Calculated properties

Formula & Space group & Case & Functional & Remark & Result & measured \\
\hline
Li6CoBr6Cl2 & R-3m & - & r²SCAN+U & - & energy above the ground-state hull 15 meV/atom; volumetric mass density 3.48 g/cm³ & - \\
trigonal Co15Ni2Pd & P-31m & - & r²SCAN+DMFT at 600 K with a fixed double counting & - & magnetic-ion contribution to the states at the poorer edge of the DMFT gap (0 if there is no gap or a wide band sets it) 0.00 % & - \\
CaC6 & R-3m & - & r2SCAN meta-GGA & metallic, and in good metals electrons carry most of the heat & electronic part of the thermal conductivity at room temperature derived from the electrical resistivity via the W–F law 41 W/m·K; K/G 1.51; speed of longitudinal sound waves 11.1 km s⁻¹; shear wave velocity 6.60 km s⁻¹; Debye velocity 7.31 km s⁻¹; Debye temperature θD 1000 K; κ_min 2.9 W/m·K & Debye temperature 598 K (calorimetric, relaxation calorimetry) \\
beta-Ca2SiO4 & P21/c & - & G0W0@r²SCAN, before the exciton & - & theoretical G₀W₀ quasiparticle gap (excitonic effects neglected) 7.85 eV & - \\
monoclinic La2Si2O7 & C2/m & - & r²SCAN+D3(BJ)-ATM & - & CBM effective mass 0.68 mₑ & - \\
trigonal Sr2Zn2O2SeS & P3m1 & - & r2SCAN meta-GGA & - & Bader partial charge averaged over Sr sites 1.57 e; Bader partial charge averaged over Zn sites 0.98 e; Bader partial charge averaged over O sites -1.42 e; Bader partial charge averaged over Se sites -1.08 e; Bader partial charge averaged over S sites -1.18 e & - \\
orthorhombic MgAl2SiN4 & Pmn2_1 & (210) surface & band alignment in G0W0 (on r²SCAN's bands) & - & surface G0W0 ionization potential 7.51 eV; surface G0W0 electron affinity 1.07 eV & - \\
LaHf2Co9 & R-3m & - & r²SCAN + spin-orbit coupling & - & dimensionless magnetic hardness (κ) 1.44; upper bound on (BH)_max 132 kJ/m³; spin magnetization 0.81 T & - \\
monoclinic Sc2Mn3Ru & C2/m & (110) surface, top layer Sc, then Mn2Ru & r2SCAN meta-GGA & - & WF 2.7 eV & - \\
monoclinic NiRhSe4 & P2/m & - & r²SCAN+rVV10 & - & mean atoms-in-molecules (AIM) basin volume for Ni 10.6 Å³; mean atoms-in-molecules (AIM) basin volume for Rh 15.2 Å³; mean atoms-in-molecules (AIM) basin volume for Se 21.6 Å³ & - \\
P2_1/c BaO2H2(001)/Pnma YF3(101) junction & - & - & r²SCAN+rVV10 & - & ideal work of separation 0.81 J/m²; closest atomic contact across the interface 1.91 Å; interface dipole -0.63 eV & - \\
monoclinic K2RuCl2F4 & C2/m & - & r2SCAN meta-GGA & - & energy above the ground-state hull 0.0 meV/atom; E_coh per atom 3.80 eV per atom; volumetric mass density 2.76 g/cm³ & - \\
V8GaC4 & C2/m & - & r2SCAN meta-GGA & - & volumetric mass density 6.03 g/cm³; E_compound − E_competing phases 41 meV/atom; E_coh per atom 5.97 eV per atom; density of states at the Fermi level 0.69 per eV per atom & - \\
tetragonal ordered Sr4.5Ca0.5Si3 & I4/m & - & r2SCAN meta-GGA & - & real part of the dielectric function at 633 nm 15; imaginary part of the dielectric function at 633 nm 12 & - \\
orthorhombic InBiS3 & Pnma & - & r²SCAN+D3(BJ)-ATM & - & ΔEf -0.7 eV per atom & - \\
monoclinic Nb2O2F3 & C2/c & (001) surface, 8.1 Å thin film & SOGGA & - & theoretical VBM–CBM gap 0.0 eV & - \\
Cu50Nb12.5Ni12.5Ti12.5Zr12.5 metallic glass & - & - & r2SCAN meta-GGA & a learned potential made the glass & specific mass 7.86 g/cm³ & - \\
tetragonal W5Cu & P4/mmm & - & HSE12s & - & electronic density of states near the Fermi level (within about 0.2 eV) 0.460 states/eV per atom & - \\
amorphous Sn79Si21 oxide & - & - & r²SCAN+rVV10 & a learned potential made the glass & specific mass 5.69 g/cm³ & - \\
monoclinic NdHfSi4C2N5 & Cc & temperature: 300 & r2SCAN meta-GGA & - & largest eigenvalue of κ_lat (r2SCAN, phonon BTE, T = 300 K) 3.58 W/m·K; κL (avg., isotopically pure, 300 K, r2SCAN-BTE) 3.33 W/m·K; fractional four-phonon contribution to the inverse lifetime of heat-carrying phonons at room temperature from Boltzmann transport theory at the r2SCAN level 9.5 %; Λ50 at room temperature (phonon BTE, r2SCAN) 5.3 nm; r2SCAN phonon thermal conductivity in the a direction at room temperature from Boltzmann transport theory 3.55 W/m·K; κL along b at room temperature (r2SCAN, phonon BTE) 2.82 W/m·K & - \\
a-Si0.66Al0.34O1.012N0.545 & - & - & r²SCAN+rVV10 & a learned potential made the glass & harmonic lattice specific heat CV at 500 K 0.979 J g⁻¹ K⁻¹; harmonic lattice specific heat CV at 600 K 1.04 J g⁻¹ K⁻¹ & - \\
tetragonal Ba2Zn3AlGe4 & P-4m2 & - & r2SCAN meta-GGA & - & cell volume per atom 22 Å3/atom & - \\
PdNb4Se8 & P63/mmc & - & r2SCAN meta-GGA & - & volume-normalized absorption cross section of a small nanosphere in water (400–700 nm) 9.7 μm²/μm³; volume-normalized absorption cross section of a small nanosphere in water (700–1350 nm) 8.4 μm²/μm³ & - \\
orthorhombic Gd2YNiPt2Sn3 & Amm2 & - & r2SCAN meta-GGA & - & main component Vzz of the EFG tensor at Gd 8.50 ×10²¹ V/m²; asymmetry parameter of the electric field gradient at Gd 0.34; magnitude of the Gd quadrupole coupling constant 261 MHz; highest nuclear quadrupole resonance frequency of gadolinium 133 MHz; main component Vzz of the EFG tensor at Y 4.23 ×10²¹ V/m²; asymmetry parameter of the electric field gradient at Y 0.48 & - \\
double perovskite Ca2InSbO6 & - & - & r2SCAN meta-GGA & - & dE_g/dP 56.6 meV/GPa; theoretical hydrostatic deformation potential of the gap (dE_g/dlnV) -8.90 eV; theoretical dE_g^dir/d ln V -8.79 eV; bulk modulus −V(∂P/∂V) 157 GPa & - \\
BaLa2S4 & Pnma & (100) surface, ending in Ba over S, from the bulk band edges & r²SCAN+rVV10 & - & conduction band minimum below the vacuum level 2.3 eV & - \\
orthorhombic K3PO4 & Pnma & - & r2SCAN meta-GGA & - & cV(298 K) 0.719 J g⁻¹ K⁻¹ & - \\
AlB2-type ScB2 & - & - & rVV10 & - & electronic density of states near the Fermi level (within about 0.2 eV) 0.313 states/eV per atom; mean carrier speed at the Fermi energy 5.881 10⁵ m/s & - \\
In0.125Al0.875P/Al0.375Ga0.625As heterojunction on GaAs(001) & - & - & HSE06 + spin-orbit coupling & - & conduction band lineup (Al0.375Ga0.625As measured from In0.125Al0.875P) 0.506 eV; valence band lineup (In0.125Al0.875P measured from Al0.375Ga0.625As) -0.643 eV; theoretical band gap of In0.125Al0.875P 1.949 eV; theoretical band gap of Al0.375Ga0.625As 1.812 eV & - \\
baddeleyite-type HfO2 & - & Ba-Ba pair (Ba_Hf–Ba_Hf) & r2SCAN meta-GGA & the host may rearrange around Ba_Hf(0) & E_bind (isolated defects minus complex) for Ba_Hf^{0} + Ba_Hf^{0} → (Ba_Hf–Ba_Hf)^{0} 1.88 eV & - \\
Ba2Ce3S8 & C2/m & - & r²SCAN+rVV10 shifted to the HSE06 gap & - & refractive index n (λ → ∞) 2.39; optical dielectric constant 5.71; refractive index at 589 nm 2.74; Δn (long-wavelength limit) 0.176; double refraction for 589 nm light 0.335; direct absorption onset at α = 1 μm⁻¹ 2.40 eV & - \\
orthorhombic Ba2AlSbSe5 & Cmc2_1 & temperature: 300 K & r²SCAN+rVV10 & - & phonon thermal conductivity along the a axis 1.5 W/m·K; κ_lat (b axis) 0.42 W/m·K; lattice thermal conductivity along [001] 0.51 W/m·K & - \\